{"formula": "trirutile cobalt tantalate", "xc": "PBE", "ΔH_f [eV atom⁻¹]": -2.36}
{"formula": "tetragonal CsAgBr2", "sg": "P-4m2", "xc": "r2SCAN+rVV10", "net magnetization [μ_B/atom]": 0.00}
{"formula": "pyrite-type iron ditelluride", "sg": "Pa-3", "xc": "PBEsol", "longitudinal sound velocity v_l (polycrystalline) [km s⁻¹]": 5.175, "transverse acoustic velocity v_T in polycrystalline form [km s⁻¹]": 3.196, "Debye temperature from elastic constants [K]": 389.0}
{"formula": "hexagonal IrRu5", "sg": "P-6m2", "xc": "PBEsol", "average volume per atom [Å³/atom]": 13.4}
{"formula": "trigonal LaY2Ag3", "sg": "P-3m1", "xc": "r2SCAN", "ΔH_f [eV atom⁻¹]": -0.29}
{"formula": "monoclinic Ba11Sb4Se5", "sg": "C2/m", "xc": "r2SCAN", "ρ_calc [g/cm3]": 4.70, "E_compound − E_competing phases [meV atom⁻¹]": 55, "energy of cohesion [eV atom⁻¹]": 4.05}
{"formula": "chalcopyrite copper gallium sulfide", "experimental value": "highest zone-centre phonon 372 cm⁻¹ (chalcopyrite, Raman spectroscopy)", "xc": "PBEsol", "remark": "without LO-TO splitting", "highest Γ-point phonon frequency [cm-1]": 355}
{"formula": "2H-CuScO2", "sg": "P63/mmc", "case": "temperature: 300", "xc": "Boltzmann equation in r2SCAN", "average κ_L (r2SCAN, 300 K) [W/m·K]": 23.9}
{"formula": "triclinic AuAsF8", "sg": "P-1", "xc": "r2SCAN+D4", "E_compound − E_competing phases [meV atom⁻¹]": 5}
{"formula": "cubic KBr (potassium bromide)", "sg": "Fm-3m", "case": "on the lattice of RbBr", "experimental value": "unstrained KBr (Fm-3m): band gap 7.4 eV", "xc": "PBEsol", "calculated direct band gap [eV]": 4.032}
{"formula": "hexagonal RaBaHf2O6", "sg": "P63/mmc", "xc": "DD-r2SCANH with spin-orbit coupling", "calculated band-gap energy [eV]": 5.78}
{"formula": "monoclinic LiC2H", "sg": "P21/m", "xc": "r2SCAN+rVV10", "ΔH_f [eV atom⁻¹]": 0.27}
{"formula": "cubic KNaMg2H6", "sg": "Fm-3m", "xc": "r2SCAN", "net magnetization [μ_B/atom]": 0.00}
{"formula": "hexagonal Zr6MoSb2", "sg": "P-62m", "xc": "PBEsol", "line resistivity at 8 nm linewidth and 300 K (square cross-section) [uOhm cm]": 64.9}
{"formula": "Li2Fe2OSe3", "sg": "Pc", "xc": "r2SCAN", "largest site-resolved magnetic moment [μB]": 3.30, "magnetization [T]": 0.00, "E(lowest non-FM order) − E(FM) [meV per magnetic atom]": -429}
{"formula": "trigonal Hf4B2N3", "sg": "P-3m1", "xc": "r2SCAN", "lowest plasma energy ħω_p over all polarisations [eV]": 5.81, "plasma frequency anisotropy ω_p,mid/ω_p,max along the principal axes": 1}